Calculated properties

formula; symmetry; case; theory; remark; result; experiment
CaNiBN; P4/nmm, #129; -; GGA-PBE; -; electronic density of states near the Fermi level (within about 0.2 eV) 0.157 states/eV per atom; -
rhombohedral MoS2; -; atomically thin sheet, 4-layer slab; PET-OMAD-S+D3(BJ) (machine-learned potential); -; cleavage energy 0.91 J m⁻²; -
Sr2Sn; Pnma; -; PET-OMAD-S (machine-learned potential); -; lowest zone-center optical phonon frequency (negative if imaginary) 48.85 cm-1; -
WMoP2Cl2; P-6m2; at 6 GPa; LDA; -; electronic density of states near the Fermi level (within about 0.2 eV) 0.651 states/eV per atom; -
CoFe3Mo4O16; Cm, #8; -; r²SCAN+U; -; calculated Eg (direct) 1.88 eV; -
K2NbVCl6; P-3m1; -; r²SCAN+rVV10; -; net spin moment 0.00 μ_B/atom; -
RhCu3Al4; Im-3m, #229; -; r²SCAN; -; "ρ_calc 6.41 g/cm³; energy above the convex hull of competing phases 24 meV atom⁻¹; atomisation energy per atom 4.41 eV atom⁻¹; DOS at the Fermi level 0.21 per eV per atom"; -
NaAlSi; P4/nmm, #129; -; GGA-PBE; doubtful: it includes the strain energy of another functional's geometry; ΔEf -0.10 eV atom⁻¹; -
InTa2S4; R-3m; -; r²SCAN+rVV10; -; volume per atom 20.2 Å³ per atom; -
Lu4ScGaAl2O12; R3, #146; -; GGA-PBE; doubtful: it includes the strain energy of another functional's geometry; ΔEf -3.06 eV atom⁻¹; -
SnSi3; P-4m2, #115; -2.4% uniaxial strain parallel to [100]; TPSS; -; "ΔE vs. the undeformed cell 5.529 meV atom⁻¹; uniaxial stress (+ tensile, − compressive) -3.151 GPa"; -
Sr3MgGe2O8; C2/c, #15; -; r²SCAN; -; "highest hole effective mass in any crystal direction 15.86 m0; splitting between the top two valence bands at the VBM 0.03 eV; minimum interband spacing to the next-higher band over near-edge electron states 0.83 eV; smallest separation ΔE_min to the next band for near-edge hole states 0.00 eV; magnitude of the exchange splitting of the conduction band edge 0.00 eV; magnitude of the exchange splitting of the valence band edge 0.00 eV"; -
AgTcCl6; P-1; -; r²SCAN+rVV10; -; "ρ_calc 3.88 g/cm³; energy above the convex hull of competing phases -1 meV atom⁻¹; atomisation energy per atom 3.07 eV atom⁻¹; DOS at the Fermi level 0.48 per eV per atom"; -
B3 BeTe; -; biaxial ε∥ = +0.8%, (001) plane; GGA-PBEsol; -; compression modulus 59 GPa; unstrained BeTe (F-43m): bulk modulus 66.8 GPa
InGaN2; P-4m2, #115; -; PET-OMat-S (machine-learned potential); -; lowest zone-center optical phonon frequency (negative if imaginary) 146.2 cm-1; -
MgCu2-type ZrW2; -; -; r²SCAN; -; volume per atom 18.5 Å³ per atom; volume 18.40 Å³/atom (diffraction)